DFT results

Within r2SCAN with the coupling to phonons, orthorhombic Ga9 Nb4 Zn1 (Cmmm) (spin-orbit: if heavy) is found to have a Sommerfeld coefficient γ (r2SCAN, SOC-corrected where applicable) of 20.45 mJ/(mol K²).
trigonal C1 F2 Gd2 (P-3m1) (calculated at 300 K) was studied in DFT (r2SCAN), where its frequency at 50% cumulative lattice thermal conductivity for 100 nm grains equals 89 1/cm and its frequency at 90% cumulative lattice thermal conductivity for 100 nm grains equals 290 1/cm.
Within r2SCAN+rVV10, SnS(100)/ScAlN2(100) [wurtzite (11-20)] is found to have an interfacial work of separation of 1.23 J/m2, a shortest nearest-neighbor distance across the interface of 2.21 Å and an interface dipole of 1.95 eV.
Within SevenNet-l3i5 (machine-learned potential), MnPtNi4 (Cmmm) (+0.75% uniaxial strain along [100]) is found to have a lowest optical phonon frequency at Γ (imaginary shown as negative) of 116.6 1/cm.
monoclinic Au1 La2 Si2 (C2/m) was studied in DFT (r2SCAN), where its formation energy from the elements equals -0.86 eV per atom.
Within DFT (r2SCAN), Ca2TiO4 (Pnma) (at 600 K) is found to have a heat-carrier mean free path (median) of 15 nm, a median group velocity of heat-carrying phonons of 3.5 km/s and a median τ of heat-carrying phonons of 3.9 ps.
Within DFT (r2SCAN), orthorhombic Cl4 Cs1 K2 Li1 (Cmmm) is found to have a highest Γ-point phonon frequency of the simulation cell of 211.1 1/cm.
Within DFT (r2SCAN), SrPdZnSi2 (I-4m2) is found to have an ε″ (interband, 0.5 eV) of 24, an ε″ (interband, 0.75 eV) of 26, an ε″ (interband, 1 eV) of 20, an ε″ (interband, 1.25 eV) of 12, an ε″ (interband, 1.5 eV) of 8.9 and an ε″ (interband, 2 eV) of 9.0.
Within hybrid DFT (HSE06), cubic Bi1 Cs2 I6 In1 (Fm-3m) (+3% (111) biaxial strain, out-of-plane dimension fixed) is found to have a calculated band-gap energy of 1.33 eV.
Experimentally, CrPt3 (Pm-3m) has an ordered moment of 2.88 μB (for Cr, polarized neutron diffraction). Within DFT (r2SCAN), CrPt3 (I4/mmm) (spins ferromagnetic) is found to have a D(E) averaged from about 0.4 eV below to about 0.4 eV above EF of 1.089 states/eV per atom, a spin polarization around the Fermi energy of 44.80 % and a largest atomic spin magnetic moment of 3.065 μB.
Within DFT (r2SCAN), CeCo9Ga4 (I4/mcm) is found to have an EFG tensor eigenvalue Vzz for Ga of -4.97 ×10²¹ V/m², a η of the EFG at Ga of 0.40, an absolute value of eQV_zz/h at the gallium nucleus of 20.6 MHz and a highest Ga NQR frequency of 10.5 MHz.
Within DFT (r2SCAN), the (11-20) hexagonal Be3 F9 K1 Zn1 surface (P-6c2) (outermost layer a half-occupied layer of Be2F4, subsurface F, from the bulk band edges) is found to have a surface electron affinity χ of 2.41 eV.
In the lab, Co1 Sc2 (I4/mcm) shows a = 6.375, c = 5.616 Å (CuAl2 type). Within revPBE+D3, tetragonal Co1 Sc2 (I4/mcm) is found to have a unit-cell edge length a of 6.189 Å and a unit cell dimension c of 5.511 Å.
A two-dimensional (2D) nanosheet of monoclinic Bi4 Sb1 Sc1 Te9 (Cm) (1 layer thick) was studied in rVV10, where its formation energy from the elements equals -0.27 eV per atom.
Within r2SCAN+rVV10, orthorhombic Li1 Pu1 S4 Sb1 (Imma) is found to have an atomic volume of 24.6 Å3/atom.
A dilute Nb impurity in L12 TiAl3 was studied in DFT (r2SCAN) (remark: it replaces Ti), where its E_sol at the solubility limit equals 0.76 eV and its solute-induced volume change equals 0.9 Å³ per solute atom.
Within DFT (PBEsol), rutile-type TaO2 (+2.25% [100] uniaxial strain, lateral dimensions fixed) is found to have a D(E) averaged from about 0.2 eV below to about 0.2 eV above EF of 0.398 states/eV per atom, a strain energy Es of 6.422 meV/atom and a uniaxial stress (tension positive) of 8.085 GPa.
tetragonal Ba1 K2 O4 Ru1 (I-4m2) was studied in DFT (r2SCAN), where its electron effective mass in the ab plane equals 1.2 m₀ and its electron mass parallel to the c-axis equals 2.2 m₀.
Sc5ZrAl4 (P4/mmm) was studied in DFT (r2SCAN), where its K0 equals 79 GPa.
Hole carriers in tetragonal S2 Sr1 (I4/mcm) was studied in HSE06 with spin–orbit coupling, where its highest power factor normalised by the relaxation time at 300 K equals 4.5 ×10¹⁰ W/(m K² s), its highest power factor normalised by the relaxation time at 600 K equals 13 ×10¹⁰ W/(m K² s) and its highest power factor normalised by the relaxation time at 900 K equals 25 ×10¹⁰ W/(m K² s).
Within DFT (r2SCAN), Ag5Au6Ge (Immm) is found to have an ε″ (interband, 0.5 eV) of 139, an ε″ (interband, 0.75 eV) of 81, an ε″ (interband, 1 eV) of 41, an ε″ (interband, 1.25 eV) of 25, an ε″ (interband, 1.5 eV) of 16 and an ε″ (interband, 2 eV) of 9.1.
A neutral interstitial argon atom (Ar_i) in rhombohedral Cl2 Cu3 H6 Ni1 O6 (R-3m) (36 atoms/cell) was studied in hybrid DFT (HSE06) (remark: doubtful), where its largest atomic spin magnetic moment equals 1.713 μB.
Within BLYP, Sc4CoCu3 (Pmm2) is found to have a calculated band-gap energy of 0.00 eV.
monoclinic P8 Sr5 (C2/m) was studied in r2SCAN+rVV10, where its calculated Eg (direct) equals 1.43 eV.
Bi2Se3(0001) deposited on KDyS2(10-11), coincidence cell 2 was studied in r2SCAN+rVV10 with HSE06 band edges (remark: 4f levels left out), where its band offset VBM(Bi2Se3) − VBM(KDyS2) equals -0.119 eV and its band offset CBM(Bi2Se3) − CBM(KDyS2) equals -3.06 eV.
Within DFT (r2SCAN), orthorhombic Cu1 Ge4 Ni1 Sr2 (Amm2) is found to have a CIELAB lightness of 70, a CIELAB a* of 6, a CIELAB yellow-blue coordinate b* of -1 and a chroma in the CIE L*a*b* colour space of 6.
elpasolite Cs2NaScBr6 (Fm-3m) was studied in r2SCAN+rVV10, where its convex hull distance ΔE_hull equals 0.0 meV/atom, its cohesive energy equals 3.61 eV per atom and its volumetric mass density equals 4.08 g cm⁻³.
Mn2Al3Si3O11(OH)3 (P21/m) was studied in r2SCAN+D3 (remark: D3 may have made this false), where its local spin moment on Mn equals 4.23 μB.
The (100) surface of SrCo3(P2O7)2 (P21/c) (ending in O (out of PO) over half a plane of Sr, P (out of PO) and O, from the bulk band edges) was studied in hybrid DFT (HSE06), where its surface electron affinity χ equals 2.60 eV.
K2NaSmCl6 (P21/c) was studied in r2SCAN+rVV10, where its atomic volume equals 28.0 Å3/atom.
Within DFT (r2SCAN), orthorhombic In5 Pt3 Sc2 (Cmc21) is found to have an avg. Bader vol. (Sc) of 12.4 Å3, an avg. Bader vol. (Pt) of 26.5 Å3 and an avg. Bader vol. (In) of 20.1 Å3.
triclinic Al1 O6 Ti2 V1 (P1) was studied in r2SCAN+U, where its ⟨μ_spin(V)⟩ including induced moments equals 3 μB.